formula & symmetry & case & method & remark & result & observed \\
\hline
cubic Ag2O & Pn-3m & - & DFT (PBEsol) & - & elastic constant C11 89.15 GPa; elastic constant C12 87.05 GPa; elastic constant C44 -2.19 GPa; highest zone-centre vibration of the computed cell 566.9 cm⁻¹ & - \\
NbSiAs & #129 & (001) plane strained biaxially by +2% & DFT (PBEsol) & - & resistivity from phonons at 300 K (in the basal plane) 45.24 μΩ cm; resistivity from phonons at 300 K (along c) 44.56 μΩ cm; electron-phonon coupling constant λ 0.195; electrons' mean free path at 300 K 10.22 nm & unstrained NbSiAs (P4/nmm): resistivity 410 μΩ cm (300 K) \\
Li2AlBO4 & #82 & - & DFT (r2SCAN) & - & energy of formation -2.73 eV/atom & - \\
ordered CuAlSe1.5S0.5 & #5 & - & hybrid DFT (HSE06) & - & computed least direct gap 2.46 eV; density 4.43 g/cm³; energy above competing phases 5 meV/atom & - \\
PaSnN3 & #161 & - & DFT (r2SCAN) & without LO-TO splitting & top optical phonon 699 cm-1 & - \\
Mg3ZnS4 & C2/m & +1.2% biaxial strain in the (010) plane & DFT-LDA & - & hole mass (harmonic mean over directions) 0.681 m_e & - \\
BaBr2 (barium dibromide) & #85 & - & r2SCAN+rVV10 & - & energy of formation -2.54 eV/atom & BaBr2 (Pnma): formation enthalpy -757.2 kJ/mol (quoted from a thermochemical compilation) \\
Li2In & #63 & - & anisotropic Eliashberg theory in PBEsol & - & superconducting temperature by anisotropic Eliashberg theory 0.2 K & - \\
Ba2Cu(PO4)2 & #12 & - & DFT (r2SCAN) & - & net moment 0.00 μB/atom & - \\
V2O3H(OH)2 & #12 & - & DFT (r2SCAN) & - & density 3.64 g/cm³; energy above competing phases 30 meV/atom; cohesive energy 4.97 eV/atom; states at Fermi level 0.28 per eV per atom & density 3.53 g/cm³ (häggite, from X-ray cell) \\
TiP-type hafnium monophosphide & - & - & DFT (r2SCAN) & - & bulk modulus 153 GPa & - \\
CsTaF6 (caesium hexafluorotantalate) & #148 & gap: HSE06, wavelength: 589, thickness: 500 & DFT (r2SCAN) & - & computed Kane energy of the transition across the least direct gap 0.00 eV & - \\
V3O7 (trivanadium heptaoxide) & #2 & - & r2SCAN+U & - & energy of formation -2.27 eV/atom & V3O7 (C2/c): formation enthalpy -2327.9 kJ/mol (298 K) \\
Ni3Se4 (trinickel tetraselenide) & #227 & - & r2SCAN+rVV10 & - & density 6.74 g/cm³; energy above competing phases -30 meV/atom; cohesive energy 4.03 eV/atom; states at Fermi level 0.50 per eV per atom & density 6.62 g/cm³ (trüstedite, calculated from X-ray cell) \\
Rb4ClF3 & #221 & - & PBEsol+D3 & - & mean electron mass 0.46 m_e & - \\
CaF2 (calcium difluoride) & #225 & at 16 GPa & PET-OMAD-S (machine-learned potential) & - & longitudinal speed of sound in a polycrystal 7.913 km/s; transverse speed of sound in a polycrystal 3.878 km/s; elastic Debye temperature 573.3 K & CaF2 (Fm-3m) at ambient pressure: longitudinal speed of sound 6800 m/s; CaF2 (fluorite, Fm-3m) at ambient pressure: transverse speed of sound 3.66 km/s (polycrystal), Debye temperature 474 K (calorimetric) \\